Simulation summary

With DFT-r2SCAN, we obtain for Mg2Ni3As [R-3m, rhombohedral] a convex hull distance ΔE_hull of 18 meV per atom, an E_coh of 3.74 eV per atom, an electronic density of states at the Fermi level N(EF) of 0.54 per eV per atom, an unrenormalised electronic heat capacity coefficient of 7.62 mJ/(mol K²) and a crystal density of 6.18 g/cc.
With DFT-r2SCAN, we obtain for YFeRh4Ga2 [P4/mmm, tetragonal] a convex hull distance ΔE_hull of 35 meV per atom, an E_coh of 5.21 eV per atom, an electronic density of states at the Fermi level N(EF) of 0.36 per eV per atom, an unrenormalised electronic heat capacity coefficient of 6.88 mJ/(mol K²) and a crystal density of 9.69 g/cc.
With DFT-r2SCAN, we obtain for CaGaGe [P6_3/mmc, hexagonal] a convex hull distance ΔE_hull of 0.0 meV per atom, an E_coh of 3.55 eV per atom, an electronic density of states at the Fermi level N(EF) of 0.24 per eV per atom, an unrenormalised electronic heat capacity coefficient of 1.68 mJ/(mol K²) and a crystal density of 4.56 g/cc.
Calculations on Sb3TeSe6 [P2_1/m, monoclinic] with r²SCAN+rVV10 yield a convex hull distance ΔE_hull of 80 meV per atom, an E_coh of 2.85 eV per atom, an electronic density of states at the Fermi level N(EF) of 0.09 per eV per atom, an unrenormalised electronic heat capacity coefficient of 2.0 mJ/(mol K²), a crystal density of 5.45 g/cc and a formation energy with SOC of -0.134 eV per atom.
Calculations on Hf2TaAl [P4/mmm, tetragonal] with DFT-r2SCAN yield a convex hull distance ΔE_hull of 90 meV per atom, an E_coh of 6.24 eV per atom, an electronic density of states at the Fermi level N(EF) of 0.92 per eV per atom, an unrenormalised electronic heat capacity coefficient of 8.68 mJ/(mol K²), a crystal density of 12.18 g/cc and a formation energy with SOC of -0.173 eV per atom.
Calculations on BaAg2O2 [I41/amd] with a learned potential, quasi-harmonic to first order, at constant pressure, without any electrons' part, on a structure that the potential relaxed and DFT didn't yield a molar heat capacity Cp at 300 K using a machine-learning force field of 113.5 J/(mol K).
Calculations on SrCrMnP2 [I-4m2, tetragonal] with DFT-r2SCAN yield a convex hull distance ΔE_hull of 0.0 meV per atom, an E_coh of 3.96 eV per atom, an electronic density of states at the Fermi level N(EF) of 0.24 per eV per atom, an unrenormalised electronic heat capacity coefficient of 2.85 mJ/(mol K²) and a crystal density of 4.42 g/cc.
Calculations on amorphous W40Ni25P25Si10 with DFT-r2SCAN (remark: a learned potential made the glass) yield a density of states N(EF) of 0.48 per eV per atom and an unrenormalised electronic heat capacity coefficient of 1.3 ×10⁻⁴ k_B/K per atom.
With PBEsol+DMFT, we obtain for CoPt2Cu3 [Pmmm, orthorhombic] (+1% biaxial strain in the (001) plane) a Sommerfeld constant of 52.170 mJ/(mol K²).
With DFT-r2SCAN, we obtain for ZnAl7 [Fm-3m, cubic] a convex hull distance ΔE_hull of 20 meV per atom, an E_coh of 3.31 eV per atom, an electronic density of states at the Fermi level N(EF) of 0.28 per eV per atom, an unrenormalised electronic heat capacity coefficient of 5.36 mJ/(mol K²) and a crystal density of 3.35 g/cc.
Calculations on BaSr2As6 [Cmmm] with r²SCAN+rVV10 yield a convex hull distance ΔE_hull of 117 meV per atom, an E_coh of 3.57 eV per atom, an electronic density of states at the Fermi level N(EF) of 0.30 per eV per atom, an unrenormalised electronic heat capacity coefficient of 6.30 mJ/(mol K²) and a crystal density of 5.21 g/cc.
With DFT-r2SCAN, we obtain for Ca3Pd4As4 [Immm] a convex hull distance ΔE_hull of 20 meV per atom, an E_coh of 4.05 eV per atom, an electronic density of states at the Fermi level N(EF) of 0.44 per eV per atom, an unrenormalised electronic heat capacity coefficient of 11.4 mJ/(mol K²) and a crystal density of 6.34 g/cc.
Calculations on RbZrS2F [P2_1/m, monoclinic] with r²SCAN+rVV10 yield a CV,m at 50 K of 36.5 J/(mol K), a CV,m at 100 K of 71.5 J/(mol K), a CV,m at 200 K of 103.0 J/(mol K), a CV,m at 298 K of 113.5 J/(mol K), a CV,m at 600 K of 121.5 J/(mol K) and a CV,m at 1000 K of 123.5 J/(mol K).
Calculations on Hf2FeAl [P4/mmm, tetragonal] with DFT-r2SCAN yield a convex hull distance ΔE_hull of 88 meV per atom, an E_coh of 5.51 eV per atom, an electronic density of states at the Fermi level N(EF) of 0.49 per eV per atom, an unrenormalised electronic heat capacity coefficient of 4.60 mJ/(mol K²), a crystal density of 10.53 g/cc and a formation energy with SOC of -0.274 eV per atom.
With DFT-r2SCAN, we obtain for La3RhPt2In3 [P-62m] a convex hull distance ΔE_hull of 0.0 meV per atom, an E_coh of 5.00 eV per atom, an electronic density of states at the Fermi level N(EF) of 0.72 per eV per atom, an unrenormalised electronic heat capacity coefficient of 15.21 mJ/(mol K²), a crystal density of 9.71 g/cc and a formation energy with SOC of -1.010 eV per atom.
In experiments on Th5Sn3 (P63/mcm), the formation enthalpy is -510.4 kJ/mol (298 K, direct synthesis calorimetry). With DFT-r2SCAN, we obtain for Th5Sn3 [P63/mcm] a convex hull distance ΔE_hull of 10 meV per atom, an E_coh of 5.49 eV per atom, an electronic density of states at the Fermi level N(EF) of 0.55 per eV per atom, an unrenormalised electronic heat capacity coefficient of 10.40 mJ/(mol K²), a crystal density of 10.06 g/cc and a formation energy with SOC of -0.568 eV per atom.
Calculations on TaCo2Al5 [I4/mmm, tetragonal] with PBEsol+DMFT yield a Sommerfeld constant of 3.304 mJ/(mol K²).
With DFT-r2SCAN, we obtain for TiFeAl2 [F-43m] a CV,m at 50 K of 12.0 J/(mol K), a CV,m at 100 K of 40.8 J/(mol K), a CV,m at 200 K of 74.8 J/(mol K), a CV,m at 298 K of 86.8 J/(mol K), a CV,m at 600 K of 96.4 J/(mol K) and a CV,m at 1000 K of 98.4 J/(mol K).
Calculations on ε-dititanium nitride (Ti2N) [P4_2/mnm, tetragonal] with PBEsol+DMFT yield a Sommerfeld constant of 4.251 mJ/(mol K²).
Calculations on the (100) surface of CaCo2SiP [I4mm, tetragonal] (3.8 Å film) with PBEsol+DMFT yield a Sommerfeld constant of 11.375 mJ/(mol K²).
Calculations on MoRu3 [Pmmn, orthorhombic] with DFT-r2SCAN yield a convex hull distance ΔE_hull of 61 meV per atom, an E_coh of 6.12 eV per atom, an electronic density of states at the Fermi level N(EF) of 0.87 per eV per atom, an unrenormalised electronic heat capacity coefficient of 8.24 mJ/(mol K²) and a crystal density of 11.81 g/cc.
Calculations on Ca4IrGa12 [Im-3m] with DFT-r2SCAN yield a convex hull distance ΔE_hull of 113 meV per atom, an E_coh of 3.35 eV per atom, an electronic density of states at the Fermi level N(EF) of 0.50 per eV per atom, an unrenormalised electronic heat capacity coefficient of 19.9 mJ/(mol K²), a crystal density of 6.07 g/cc and a formation energy with SOC of -0.432 eV per atom.
Calculations on the (0001) surface of Rh7Pt2 [P-31m, trigonal] (6.6 Å film) with PBEsol+DMFT yield a Sommerfeld constant of 46.143 mJ/(mol K²).
With PBEsol+DMFT, we obtain for Sr2RhCdN [P4/mmm] (-2% uniaxial strain along [001]) a Sommerfeld constant of 4.460 mJ/(mol K²).